Formula  Symmetry  Case  Method  Result  experiment
Ge1 Ru1 Sc1(10-10) surface  P-62m  terminated by Sc over Ge  r2SCAN  surface energy per unit area 2.1 J/m²  -
Hf2 In1 Ni4 Zn1  P-3m1  -  r2SCAN  worst-axis ρ_0λ 12.6 ×10⁻¹⁶ Ω m²  -
Mg2 O8 Pa1 Pu1  Cmmm  -  r2SCAN  formation energy -3.0 eV per atom  -
garnet-type Sr3Y2Ge3O12  -  -  r2SCAN  volumetric mass density 5.01 g/cm3; formation energy with respect to competing phases -42 meV per atom; cohesive energy 5.87 eV per atom  -
F-43m AlP(110) on Pm-3m SrTiO3(110)  -  -  r2SCAN+rVV10 with HSE06 band edges  hole barrier from AlP into SrTiO3 2.91 eV; electron barrier from SrTiO3 into AlP 1.84 eV  -
Mn5 Ni1 O24 P6  R3  -  r2SCAN+U  electron effective mass 1.20 m_0  -
Ag1 Cl6 Li2 V1  R3  -  r2SCAN with spin–orbit coupling  m_orb(V) for M ∥ c -0.022 μB; orbital contribution to the V magnetic moment with spins oriented along the a axis -0.036 μB  -
CuPtS4  C2/c  -  HSE06  size of the largest magnetic moment inside any copper atomic sphere 0.31 μB  -
Hg2TcO4  I-42m  -  r2SCAN+rVV10  DOS at the Fermi level (SOC included) 0.11 per eV per atom  -
Mo1 Ta2 Ti1  Immm  -  Ziman's formula (on r2SCAN's electron-phonon coupling, with PBEsol's spin-orbit correction)  r2SCAN phonon-limited temperature coefficient of resistivity α at 300 K with any correction for spin-orbit coupling 0.363 % per K  -
ilmenite-type lithium niobate  -  -  r2SCAN  electron polaron level below the CBM 2.10 eV; electron self-trapping energy 0.84 eV  -
Ag2 As1 K4 P1  Amm2  -  HSE06  calculated band gap 1.8 eV  -
Au2 Rh1 Y1  I-4m2  -  r2SCAN  Drude plasma frequency 4.28 eV; root-mean-square Fermi velocity 5.93 ×10⁵ m/s; figure of merit ρ_0λ 17.0 ×10⁻¹⁶ Ω m²; smallest principal plasma frequency 3.96 eV; largest intraband plasma frequency 4.87 eV; resistivity scaling figure of merit ρλ for the best axis 13.4 ×10⁻¹⁶ Ω m²  -
Cu2CdSiSeS3  Cm  F on Se's site, in the growth that favours it most  r2SCAN with HSE06 band edges  ΔE_f(q = +1) with the Fermi energy at the VBM 0.26 eV; ΔE_f(q = -1) with the Fermi energy at the VBM 4.01 eV; ΔE_f(q = -2) with the Fermi energy at the VBM 6.43 eV  -
trigonal magnesium antimonide  -  -  HSE06 with spin–orbit coupling  intrinsic carrier density at 300 K 8.6e+14 cm⁻³; intrinsic carrier density at 600 K 3.1e+17 cm⁻³; intrinsic carrier density at 900 K 3.1e+18 cm⁻³  -
Rb2Te5  C2/m  on the lattice of Cs2Te5  HSE06  calculated band gap 1.1 eV  -
Ag7 Al5 Y1  Imm2  -  r2SCAN  formation energy -0.2 eV per atom  -
Sr2PdMoO6  C2/m  -  r2SCAN  electric field gradient (EFG) V_zz at strontium nuclei -6.75 ×10²¹ V/m²; Sr-site field-gradient asymmetry parameter 0.41; unsigned quadrupole coupling constant (QCC) of Sr 49.8 MHz; highest NQR transition frequency for Sr 8.18 MHz; electric field gradient (EFG) V_zz at molybdenum nuclei -13.5 ×10²¹ V/m²; Mo-site field-gradient asymmetry parameter 0.12  -
Er1 Li3 Se6 Tb2  C2/m  -  r2SCAN  VB1–VB2 splitting 0.01 eV  -
Cl6 Gd1 In1  C2  gadolinium-155 Mössbauer spectra  r2SCAN+rVV10  δ(Gd) relative to the SmPd3 source 0.51 mm/s; electric quadrupole interaction parameter eQV_zz for gadolinium 2.47 mm/s; electric field gradient (EFG) V_zz at gadolinium nuclei 5.60 ×10²¹ V/m²; Gd-site field-gradient asymmetry parameter 0.29  -
As1 S2 Tl1  P2_1/c  -  vdW-DF2  calculated smallest valence-to-conduction band separation at the same k-point 1.54 eV  band gap 2.25 eV (lorandite, single crystal, polarized optical spectroscopy)
K2BaUTe4  P2/m  -  r2SCAN+rVV10  formation energy -1.4 eV per atom  -
Mg1 O2 Zn1  I-42d  -  rigid-ion Morse (force field)  cell volume per atom 12 Å³/atom  -
C3 Nb2 Sn3 V4  C2/c  -  r2SCAN  Nb 4d partial density of states at the Fermi level per eV per Nb atom 0.57; V 3d partial density of states at the Fermi level per eV per V atom 1.01; Sn 5s partial density of states at the Fermi level per eV per Sn atom 0.032; Sn 5p partial density of states at the Fermi level per eV per Sn atom 0.18; C 2p partial density of states at the Fermi level per eV per C atom 0.074  -